First-principles data

DFT-r2SCAN run on Ga2AuBa in R-3m finished: length of lattice vector a = 4.405 Å, cell parameter along the c axis = 18.24 Å, crystal density = 7.699 g/cm3, mean nearest-neighbour distance = 2.844 Å, minimum distance between any two atoms = 2.651 Å
HSE06 with spin–orbit coupling run on In2CuAsS2 in I-4m2 finished: electron effective mass along the lightest direction = 0.090 m₀, maximum electron effective mass m*_e,max over all directions = 0.10 m₀, m_e* (DOS) = 0.090 m₀, N_c at room temperature = 6.8e+17 cm⁻³, effective mass of a hole (m*_h) = 0.90 m₀, hole effective mass along the lightest direction = 0.84 m₀
DFT-r2SCAN run on AlNi2PtSc4 in R-3m finished: B_0 = 111 GPa
r2SCAN+U run on VAcAsO6 in P312 finished: average QTAIM charge of Ac = 2.44 e, average QTAIM charge of V = 2.22 e, average QTAIM charge of As = 2.87 e, average QTAIM charge of O = -1.25 e
DFT-r2SCAN run on SnCdSb2 in I-42d finished: magnetic moment per atom = 0.00 Bohr magnetons per atom
r2SCAN+rVV10 run on tetragonal Fe2B in I4/mcm finished: length of lattice vector a = 5.078 Å, cell parameter along the c axis = 4.225 Å [lab value: a = 5.1 Å (tetragonal)]
DFT-r2SCAN run on Cu2TiP in I4_1/amd finished: maximum phonon wavenumber = 379 cm-1, centroid of the phonon DOS = 219 cm-1, first-moment Debye temperature = 420 K, widest gap in the phonon density of states = 29 cm-1, zero-point energy (ZPE) = 40.7 meV atom⁻¹, constant-volume specific heat (Cv, 298 K) = 0.437 J/(g K)
DFT-r2SCAN run on CuNiCoSi in F-43m finished: ΔE_f = -0.26 eV per atom
DFT-HSE06 run on Ce3LiS6 in Cmc2_1 finished: calculated energy band gap = 0.50 eV
r2SCAN with spin–orbit coupling run on AlK2HF4 in P4/mmm finished: energy separation of the spin-split valence bands = 0.00 meV, spin-splitting coefficient α_VB = 0.00 eV Å, SOC-induced conduction-band spin splitting = 0.00 meV, coefficient α of the linear-in-k spin splitting in the conduction band = 0.00 eV Å
DFT-r2SCAN run on Cu2CaO3 in Pmmn, +3% uniaxial strain along [100] finished: density of states N(E) averaged over approximately E_F ± 0.4 eV = 0.285 states/eV per atom, energy relative to the unstrained structure = 4.897 meV atom⁻¹, applied uniaxial stress (σ > 0 for tension) = 4.329 GPa
r2SCAN shifted to the HSE06 gap run on Na2GeTeS4 in I-4 finished: refractive index for 589 nm light polarised normal to the c axis = 3.07, c-axis refractive index at 589 nm = 2.29
DFT-HSE06 run on Hg2VO7P in Cm finished: calculated direct gap E_g^dir = 3.90 eV, calculated band gap with SOC = 3.34 eV, calculated direct gap E_g,dir with spin-orbit coupling included = 3.83 eV
r2SCAN with HSE06 band edges run on Ga2Sr3P4 in C2/c, carbon substituting for phosphorus (C(P)), site 8f at 0.16 0.08 0.58 finished: E(0/-1) - E_VBM = 0.28 eV, E_CBM - E(0/-1) = 1.49 eV
MACE-MPA-0 (machine-learned potential) run on Al4CuYGe2 in R-3m finished: second-order elastic constant C44 = 38.09 GPa, polycrystalline Poisson's ratio ν (Hill average) = 0.293, polycrystalline longitudinal sound velocity = 5.467 km/s, isotropic aggregate V_S = 2.958 km/s, θ_D from the mean sound velocity = 368.0 K
DFT-r2SCAN run on Hf3ZrC4 in Pm-3m finished: ΔE_f = -1.06 eV per atom
DFT-r2SCAN run on HfZnPN in R-3m finished: Zn quadrupolar coupling magnitude = 12.2 MHz, position of the highest-frequency peak in the zinc NQR spectrum = 3.67 MHz, electric field gradient V_zz at P = 3.03 ×10²¹ V/m², EFG asymmetry parameter η at the P site = 0.00, electric field gradient V_zz at N = -1.31 ×10²¹ V/m², EFG asymmetry parameter η at the N site = 0.00
DFT-r2SCAN run on HfSrSi2O7 in C2 finished: Raman shift Δν̃ of the most intense peak = 438 cm-1, Raman peak area percent (strongest line) = 9, absolute Raman scattering efficiency of the strongest line = 9.9 ×10⁻⁹ per cm per sr, sum of the scattering efficiencies of all Raman lines = 120 ×10⁻⁹ per cm per sr, average ion-clamped dielectric constant = 3.12
r2SCAN+U run on WTiCa2O6 in P-1 finished: logarithmic volume derivative of the magnetic moment = 0.40, hydrostatic bulk modulus = 181 GPa
DFT-r2SCAN run on Cu3Ca2O5 in Cmmm finished: volume = 11.7 Å³/atom
DFT-r2SCAN run on SrBa4O5 in I4/m finished: frequency of the most intense IR-active phonon = 125 cm-1, infrared intensity I_IR of the strongest IR-active phonon = 3209 km/mol, sum of IR intensities = 7284 km/mol, highest polar LO phonon frequency = 421 cm-1
r2SCAN+rVV10 run on CaMo2O11Se2 in P-1 finished: volume = 13.9 Å³/atom
DFT-r2SCAN run on CaLa deposited on amorphous HfO2 (remark: a learned potential made the glass; this method failed a lab check: effective work function on HfO₂) finished: effective gate work function φ_m,eff = 3.30 eV
DFT-r2SCAN run on In5CoHo in P4/mmm finished: stiffness coefficient c11 = 139 GPa, stiffness coefficient c12 = 44.8 GPa, stiffness coefficient c13 = 50.3 GPa, stiffness coefficient c33 = 137 GPa, stiffness coefficient c44 = 35.5 GPa, stiffness coefficient c66 = 44.1 GPa
r2SCAN+U run on β-Cr2P2O7 finished: electric field gradient V_zz at Cr = -2.92 ×10²¹ V/m², EFG asymmetry parameter η at the Cr site = 0.38, Cr quadrupolar coupling magnitude = 10.6 MHz, position of the highest-frequency peak in the chromium NQR spectrum = 5.42 MHz, electric field gradient V_zz at P = 6.50 ×10²¹ V/m², EFG asymmetry parameter η at the P site = 0.27
DFT-r2SCAN run on HoB2C2 in P4/mbm finished: high-energy cut-off of the phonon spectrum = 170 meV
DFT-r2SCAN run on LaRh2Sb in R-3m finished: volume = 21.7 Å³/atom
DFT-HSE06 run on Cu3POSe3 in Cm, (110) slab, a half-occupied layer of Se termination above Cu, from the bulk band edges finished: VBM depth below vacuum = 5.58 eV
r2SCAN+rVV10 run on P4_2/mnm MgF2(100) covered by P6_3/mmc Ti(10-10) finished: shortest nearest-neighbour distance across the interface = 1.99 Å, interface dipole Δ = -0.36 eV
r2SCAN with HSE06 band edges run on theta-AlF3, chlorine substituting for fluorine (Cl(F)), site 8j at 0.12 0.12 0.09 finished: ZPL position for electron capture by a center of charge +1 = 8.18 eV, Franck–Condon relaxation energy on electron trapping by the +1 charge state = 1.65 eV, ⟨ħω⟩ (e⁻ capture, initial q = +1) = 63 meV, HR factor S, lower limit (e⁻ capture, charge state +1) = 26.4, peak emission energy E_em for electron capture at charge +1 (if radiative) = 6.52 eV
r2SCAN+D3(BJ)-ATM run on LuRbO2 in P6_3/mmc finished: volume = 16.1 Å³/atom [lab value: LuRbO2 (R-3m): volume 15.98 Å³/atom (diffraction)]
DFT-r2SCAN run on Sn3AlPd4Y2 in P-4m2 finished: ratio of absorption cross-section to particle volume for a small sphere suspended in water at wavelengths of 400 to 700 nm = 25 μm²/μm³, ratio of absorption cross-section to particle volume for a small sphere suspended in water at wavelengths of 700 to 1350 nm = 7.2 μm²/μm³